[measured] Ag (Fm-3m, 1200 K): Enthalpy of mixing of the fcc Ag-Pd solid solution with 90 at.% Pd at 1200 K, per mole of alloy atoms, from pure solid Ag and Pd (negative is exothermic): value = -310 cal/g-atom